According to r²SCAN+U, Ga4V2O9 in C2/c has an average volume per atom of 9.9 Å³/atom.
According to r²SCAN shifted to the HSE06 gap, weberite-type Nd3NbO7 in Pnma has a long-wavelength limit of the optical refractive index n∞ of 2.07, an ε∞ of 4.28, a refractive index n (λ = 589 nm) of 2.12, a long-wavelength birefringence of 0.058, a Δn(589 nm) of 0.065 and an Abbe coefficient of 32.
According to HISS, ZrTeHI in R3m has a CBM effective mass of 0.63 m₀.
According to r²SCAN+rVV10, CuSb2F8 in C2/m has a crystallographic density Dx of 4.62 g/cm^3.
According to r2SCAN, CaSn3S4 in Pm (remark: signs depend on the cell's orientation) has a NLO coefficient d33 of 334 pm/V, a NLO coefficient d11 of -131 pm/V, a NLO coefficient d31 of -98.1 pm/V, a NLO coefficient d32 of -87.8 pm/V, a NLO coefficient d13 of 56.2 pm/V and a NLO coefficient d12 of 34.0 pm/V.
At the PBEsol level, an antimony-for-sulfur substitution (Sb_{S}) in indium(II) sulfide in Pnnm (1 out of 16) (remark: doubtful: it relaxed to a cell whose proportions differ from the given one's by over 8%) shows a theoretical max. energy gap near EF of 0.684 eV and a theoretical gap between the highest occupied and lowest unoccupied levels of 0.000 eV. When undoped InS (orthorhombic, Pnnm) is measured, the band gap is 2.11 eV (single crystal, 10 K, optical absorption).
At the r2SCAN level, Ca2Ag2Sn in C2/c shows a second-order elastic constant C11 of 81.7 GPa, a second-order elastic constant C12 of 36.3 GPa, a second-order elastic constant C13 of 43.6 GPa, a second-order elastic constant C22 of 67.8 GPa, a second-order elastic constant C23 of 40.8 GPa and a second-order elastic constant C33 of 72.2 GPa.
At the r2SCAN level, NbRhPd2 in I4/mmm shows an interband contribution to ε2 at 3 eV of 35 and an interband contribution to ε2 at 5 eV of 7.4.
At the r2SCAN level, Ca2Cu3AuGa4 in P-4m2 shows a volume-normalised absorption cross-section of a small spherical particle in water over 400–700 nm of 28 μm²/μm³ and a volume-normalised absorption cross-section of a small spherical particle in water over 700–1350 nm of 3.7 μm²/μm³.
According to HSE06, BiCdO2Cl in P21/m has a theoretical bandgap energy of 4.00 eV.
According to r²SCAN+rVV10, BiP2O6F in P4_2/mcm has a magnetic moment per atom of 0.00 μ_B/atom.
At the r2SCAN level, Au2AsP2 in C2/m shows a real relative permittivity (n² − k²) at 633 nm of 15 and an imaginary part of the dielectric constant at a wavelength of 633 nm of 15.
At the r2SCAN level, monoclinic Sr2CdWO6 shows an rms vibrational amplitude of strontium along a single axis at T = 0 K of 0.042 Å, an rms vibrational amplitude of cadmium along a single axis at T = 0 K of 0.036 Å, an rms vibrational amplitude of tungsten along a single axis at T = 0 K of 0.027 Å and an rms vibrational amplitude of oxygen along a single axis at T = 0 K of 0.060 Å.
At the r2SCAN level, LiPaNSe in R-3m shows a protactinium 6d occupation number per atom of 1.9, a Pa 6d-band center vs. VBM (occupied states) of -4.28 eV, a protactinium 5f occupation number per atom of 1.6, a Pa 5f-band center vs. VBM (occupied states) of -1.92 eV, a nitrogen 2p occupation number per atom of 3.7 and a N 2p-band center vs. VBM (occupied states) of -3.99 eV.
According to r²SCAN+rVV10, RaAg6Cl8 in R-3 has an average volume per atom of 24.9 Å³/atom.
At the SevenNet-0 (machine-learned potential) level, Zn2Hg4TeSe5 in Cm shows a bulk modulus K of 43 GPa.
At the r2SCAN level, La2Cu3Al in P6_3/mmc shows an absolute value of eQV_zz/h at the copper nucleus of 5.06 MHz, a highest-frequency Cu NQR line of 2.59 MHz, a main component Vzz of the EFG tensor at Al of 0.35 ×10²¹ V/m², an asymmetry parameter of the electric field gradient at Al of 0.00, an absolute value of eQV_zz/h at the aluminum nucleus of 1.24 MHz and a highest-frequency Al NQR line of 0.372 MHz.
According to r2SCAN, CuAlTeS in Pmc21 has a crystallographic density Dx of 4.63 g/cm^3, an energy above the convex hull of competing phases of 85 meV per atom and a cohesive energy Ec of 3.79 eV atom⁻¹.
According to r2SCAN, YMgAuO3 in P2_1/m has an average volume per atom of 13.7 Å³/atom.
According to r2SCAN, YScSi2 in Amm2 has an interband contribution to ε2 at 3 eV of 16 and an interband contribution to ε2 at 5 eV of 10.
At the r²SCAN+rVV10 level, RbCeTe4 in P4/nbm shows an energy offset ΔE to the next same-spin valence band of 0.00 eV.
At the r2SCAN level, Nd2AlO3N in I4mm shows an ε∞ of 5.43, an ε_ionic of 21.9, an optical refractive index of 2.33, a birefringence Δn of 0.036, an optical reflectivity at photon energies below Eg of 0.160 and an electronic polarisability of 12.3 Å³ per formula unit.
According to PBEsol, ordered Mg0.8Zn0.2O in I4/mmm has a lowest optical-branch frequency at the BZ center (negative for an imaginary mode) of 130.6 cm^-1, an average high-frequency dielectric constant of 3.560, a lattice thermal conductivity (κxx + κyy + κzz)/3 at 300 K of 20.05 W m⁻¹ K⁻¹, a κL perpendicular to c at 300 K of 22.41 W m⁻¹ K⁻¹, an average lattice thermal conductivity of the isotopically pure crystal at 300 K of 20.92 W m⁻¹ K⁻¹ and a directionally averaged long-wavelength refractive index of 1.887.
According to HSE06, holes in DyAsS in Pnma has a 300 K Seebeck coefficient when doped to 1e+18 carriers per cubic centimeter of -48 μV/K and a 300 K Seebeck coefficient when doped to 1e+19 carriers per cubic centimeter of 95 μV/K.